crystal  symmetry  method  result  expt.
Eu₂MnSi₂O₇  P4̄2₁m  hybrid DFT (HSE06)  highest Eu on-site moment magnitude within atom-centered spheres 6.81 Bohr magnetons; highest Mn on-site moment magnitude within atom-centered spheres 4.06 Bohr magnetons  ordered moment = 7.3 μB (for Eu, 3 K, neutron powder diffraction), ordered moment = 5 μB (for Mn, 3 K, neutron powder diffraction)
elpasolite Rb₂KCrF₆  -  hybrid DFT (HSE06)  highest Cr on-site moment magnitude within atom-centered spheres 2.43 Bohr magnetons  -
Y₂MnCrO₆  P2₁/c  hybrid DFT (HSE06)  highest Mn on-site moment magnitude within atom-centered spheres 3.31 Bohr magnetons; highest Cr on-site moment magnitude within atom-centered spheres 2.42 Bohr magnetons  -
RuCl2F  Immm  hybrid DFT (HSE06)  highest Ru on-site moment magnitude within atom-centered spheres 0.63 Bohr magnetons  -
Cs₂CuMoS₄  Fddd  hybrid DFT (HSE06)  highest Mo on-site moment magnitude within atom-centered spheres 0.58 Bohr magnetons  -
KCe₂Cl₄F₃  Cmmm  hybrid DFT (HSE06)  highest Ce on-site moment magnitude within atom-centered spheres 0.94 Bohr magnetons  -
NiCo₃As₃S₅  R3  hybrid DFT (HSE06)  highest Co on-site moment magnitude within atom-centered spheres 0.81 Bohr magnetons; highest Ni on-site moment magnitude within atom-centered spheres 0.80 Bohr magnetons; highest As on-site moment magnitude within atom-centered spheres 0.13 Bohr magnetons; highest S on-site moment magnitude within atom-centered spheres 0.11 Bohr magnetons  -
Fe(SO₄)₂  P1  hybrid DFT (HSE06)  highest Fe on-site moment magnitude within atom-centered spheres 4.10 Bohr magnetons; highest O on-site moment magnitude within atom-centered spheres 0.44 Bohr magnetons  -
TiTa₂O₆  C2/m  hybrid DFT (HSE06)  highest Ti on-site moment magnitude within atom-centered spheres 1.12 Bohr magnetons  -
sodium hexafluoroiridate(IV) (Na₂IrF₆)  P4₂/mnm  hybrid DFT (HSE06)  highest Ir on-site moment magnitude within atom-centered spheres 0.54 Bohr magnetons  -
iron ludwigite (Fe₃O₂(BO₃))  Pbam  hybrid DFT (HSE06)  highest Fe on-site moment magnitude within atom-centered spheres 4.01 Bohr magnetons  Fe3O2(BO3) (low-temperature charge-ordered ludwigite, doubled c, Pnma): ordered moment = 3.9 μB (for Fe, 10 K, neutron powder diffraction)
Co(O₂)F₂  P2/c  hybrid DFT (HSE06)  highest Co on-site moment magnitude within atom-centered spheres 2.66 Bohr magnetons; highest O on-site moment magnitude within atom-centered spheres 0.56 Bohr magnetons  -